Simulation summary

Mg₅I₂O₁₂ (space group #1) was studied in r2SCAN shifted to the HSE06 gap, where its refractive index at long wavelengths equals 1.80, its electronic permittivity equals 3.25, its refractive index at 589 nm equals 1.83, its birefringence at long wavelengths equals 0.031, its birefringence at 589 nm equals 0.033 and its Abbe number equals 44.

The (112) surface of In2AsP (space group P-4m2) (ending in In2AsP over In2AsP, from the bulk band edges) was studied in r2SCAN+rVV10, where its surface electron affinity equals 4.65 eV.

Within r2SCAN+rVV10, the rock-salt NiO(100)/tetragonal Ba₂PbO₄(001) interface is found to have a work of separation of 1.01 J/m², a shortest distance across of 2.13 Å and an interface dipole of 1.88 eV.

Within DFT (r2SCAN), ScZrN (space group #187) ((112̄0)-plane biaxial strain: -0.75%) is found to have a lowest optical phonon at the zone centre (negative if imaginary) of 46.58 cm⁻¹.

Hf₄VSn₃ (space group #140) was studied in r2SCAN with spin–orbit coupling, where its orbital moments (spins along a, V) equals -0.077 μB.

Within DFT (PBEsol), Mg₂TiO₄ (space group #164) (remark: without LO-TO splitting) is found to have a highest zone-center phonon of 758 cm-1. Experimentally, Mg2TiO4 (alloy, Fd-3m) has a highest zone-centre phonon of 728 cm⁻¹ (Raman spectroscopy).

Pd2Bi2Te (space group Cmc21) was studied in DFT (r2SCAN), where its mean Bader basin volume (Pd) equals 19.0 Å³, its mean Bader basin volume (Bi) equals 26.3 Å³ and its mean Bader basin volume (Te) equals 28.6 Å³.

Within HSE06+D3, B₆O₇N₅H₁₁ (space group #4) is found to have a calculated band gap of 6.36 eV.

Rh(001) deposited on MgSiN₂(010) was studied in r2SCAN+rVV10 with HSE06 band edges, where its electron barrier equals 3.24 eV.

Within r2SCAN with HSE06 band edges, a Tb dopant on a Sr site in SrCuTeF (space group #129) (at the defect's most favorable μ limit) is found to have a formation energy with Fermi level at valence band top (charge +1) of 0.91 eV, a formation energy with Fermi level at valence band top (charge 0) of 2.53 eV and a formation energy with Fermi level at valence band top (charge -1) of 4.52 eV.

Sr2AuAs (space group R3m) was studied in DFT (PBEsol) (remark: doubtful: the gap is so narrow that the bands may be inverted), where its electron effective mass equals 0.38 m_e.

Holes in Al₂Si₄O₁₀(O₂) (space group #2) was studied in HSE06 with spin–orbit coupling (remark: The holes are so heavy that they may hop rather than move in bands, which the calculation assumes), where its Seebeck coefficient at 300 K (doping 1e+18 per cm³) equals 779 μV/K, its Seebeck coefficient at 300 K (doping 1e+19 per cm³) equals 581 μV/K, its Seebeck coefficient at 300 K (doping 1e+20 per cm³) equals 382 μV/K and its Seebeck coefficient at 300 K (doping 1e+21 per cm³) equals 174 μV/K.

Within DFT (r2SCAN), Fe₅Ga₃Sn₂ (space group #63) is found to have a states at the Fermi level per eV per atom of its element (Fe 3d) of 0.67, a states at the Fermi level per eV per atom of its element (Ga 4s) of 0.050, a states at the Fermi level per eV per atom of its element (Ga 4p) of 0.21, a states at the Fermi level per eV per atom of its element (Sn 5s) of 0.032 and a states at the Fermi level per eV per atom of its element (Sn 5p) of 0.20.

Fr2Fe3F8 (space group C2/m) was studied in hybrid DFT (HSE06), where its calculated least direct gap equals 3.10 eV and its calculated band gap with spin-orbit coupling equals 2.90 eV.

Within DFT (r2SCAN), Sc3Ir (space group Pnma) is found to have a states at the Fermi level per eV per atom of its element (Sc 3d) of 0.58 and a states at the Fermi level per eV per atom of its element (Ir 5d) of 0.14.

Ag₂PS₅ (space group #8) was studied in r2SCAN+rVV10, where its permittivity at 633 nm (ε1) equals 5.6 and its permittivity at 633 nm (ε2) equals 1.8.

CaAuF₆ (space group #2) was studied in DFT (r2SCAN), where its elastic constant (C11) equals 81.6 GPa, its elastic constant (C12) equals 11.1 GPa, its elastic constant (C13) equals 30.6 GPa, its elastic constant (C22) equals 61.7 GPa, its elastic constant (C23) equals 48.5 GPa and its elastic constant (C33) equals 80.9 GPa.

La₃Pt₈In (space group #160) was studied in DFT (r2SCAN), where its bulk modulus equals 143 GPa.

the LaZnGa₃ (001) surface (space group #11) (d_slab = 22.8 Å) was studied in HISS, where its density of states within about 0.2 eV of the Fermi level equals 0.254 states/eV per atom.

Within DFT (r2SCAN), Nb₂Fe₃Al (space group #194) is found to have an absorption of a small sphere in water (400 to 700 nm) of 12 μm²/μm³ and an absorption of a small sphere in water (700 to 1350 nm) of 3.9 μm²/μm³.

Within DFT (r2SCAN), Ca₄GeP₄ (space group #137) (calculated at 300 K) is found to have a lattice thermal conductivity within one 100 nm grain (a) of 2.5 W/(m K), a lattice thermal conductivity within one 100 nm grain (b) of 2.5 W/(m K) and a lattice thermal conductivity within one 100 nm grain (c) of 2.1 W/(m K).

Within DFT (r2SCAN), Hf₃Co₂Cu (space group #65) is found to have a calculated band gap of 0.00 eV.

delafossite AgAlO2 (space group R-3m) was studied in DFT (r2SCAN), where its field gradient Vzz (Ag) equals -17.0 ×10²¹ V/m², its field gradient's asymmetry (Ag) equals 0.00, its field gradient Vzz (Al) equals 1.10 ×10²¹ V/m², its field gradient's asymmetry (Al) equals 0.00, its quadrupole coupling size (Al) equals 3.90 MHz and its highest NQR line (Al) equals 1.17 MHz.

SrPd₂SiP (space group #107) was studied in hybrid DFT (HSE06), where its bulk modulus equals 110 GPa.